| formula | unit cell volume, measured |
|---|---|
| Cs2Te4O9 (I-42d, Z = 8) | 2395 Å³, or 19.96 Å³ per atom |
| CuSnF6 (LiSbF6 type, R-3, hexagonal axes, Z = 3) | 315 Å³, or 13.12 Å³ per atom |
| NaMn2O4 (Pnma, Z = 4, 1.5 K, neutron powder diffraction) | 281.9 Å³, or 10.07 Å³ per atom |
| NaLi2N (Cmmm, 8 atoms per cell, diffraction) | 108.3 Å³, or 13.53 Å³ per atom |
| VN (Fm-3m, Z = 4, powder X-ray diffraction) | 70.76 Å³, or 8.84 Å³ per atom |
| Ca2CuO2Cl2 (tetragonal K2NiF4-type, I4/mmm, Z = 2, 300 K, diffraction) | 225 Å³, or 16.07 Å³ per atom |
| Sc3CoC4 (Immm, 16 atoms per cell, 293 K, diffraction) | 177.7 Å³, or 11.11 Å³ per atom |
| MgB2 (P6/mmm, Z = 1, polycrystal, undoped Fe-sheathed tape, minor MgO, XRD) | 29.05 Å³, or 9.68 Å³ per atom |
| TmFe4Cu3O12 (Im-3, 40 atoms per cell, 100 K, diffraction) | 387.8 Å³, or 9.69 Å³ per atom |
| SmAg2Ge2 (I4/mmm, 10 atoms per cell, powder X-ray diffraction of crushed crystals) | 197.3 Å³, or 19.73 Å³ per atom |
| Mg2Ni (Ca, P6222, Z = 6) | 306.5 Å³, or 17.03 Å³ per atom |
| UMn2Ge2 (ThCr2Si2 type, I4/mmm, Z = 2) | 172.3 Å³, or 17.23 Å³ per atom |
| RbAu3Se2 (P-3m1, Z = 1, diffraction) | 169 Å³, or 28.17 Å³ per atom |
| RbNaO (P4/nmm, Z = 2, diffraction) | 109.4 Å³, or 18.24 Å³ per atom |
| YGaO3 (high-temperature hexagonal, LuMnO3 type, P63cm, 30 atoms per cell, quenched from 1950 C) | 370 Å³, or 12.33 Å³ per atom |
| CuI (R-3m, hexagonal axes, 24 atoms per cell) | 661 Å³, or 27.54 Å³ per atom |
| Zn3BPO7 (Cm, Z = 4, diffraction) | 523.2 Å³, or 10.90 Å³ per atom |
| FeF2 (rutile, P42/mnm, 6 atoms per cell) | 72.96 Å³, or 12.16 Å³ per atom |
| ZnCu3BrO6F (P63/mmc, 24 atoms per cell, 298 K, diffraction) | 359.8 Å³, or 14.99 Å³ per atom |
| BaCoO3 (BaNiO3 type, P63/mmc, 10 atoms per cell, X-ray diffraction) | 131.1 Å³, or 13.11 Å³ per atom |
| NaCeSe2 (NaFeO2 type, R-3m, hexagonal axes, Z = 3) | 332.9 Å³, or 27.74 Å³ per atom |
| C12H7ClFN3 (P-1, Z = 2, 293 K, diffraction) | 535.1 Å³, or 11.15 Å³ per atom |
| CuAgPO4 (P21/c, 28 atoms per cell, 293 K, diffraction) | 326.3 Å³, or 11.65 Å³ per atom |
| C6H8O5 (P2/c, 76 atoms per cell, 203 K, diffraction) | 649 Å³, or 8.54 Å³ per atom |